- hexagonal ReB2 in P63/mmc, #194: PET-OMAD-S (machine-learned potential) softest optical mode frequency at q = 0 (negative if unstable) 146.7 1/cm, mean coefficient of linear thermal expansion at T = 300 K 4.177 ×10⁻⁶ K⁻¹, linear thermal expansion coefficient perpendicular to the c axis at 300 K 4.395 ×10⁻⁶ K⁻¹, linear thermal expansion coefficient parallel to the c axis at 300 K 3.740 ×10⁻⁶ K⁻¹, Grüneisen γ(300 K) 1.359, isobaric heat capacity at 300 K 47.49 J/(mol K) [measured: linear thermal expansion coefficient 4.8 10⁻⁶/K (along c, 300 K, high-temperature X-ray powder diffraction), linear thermal expansion coefficient 4.5 10⁻⁶/K (in the basal plane, 300 K, high-temperature X-ray powder diffraction)]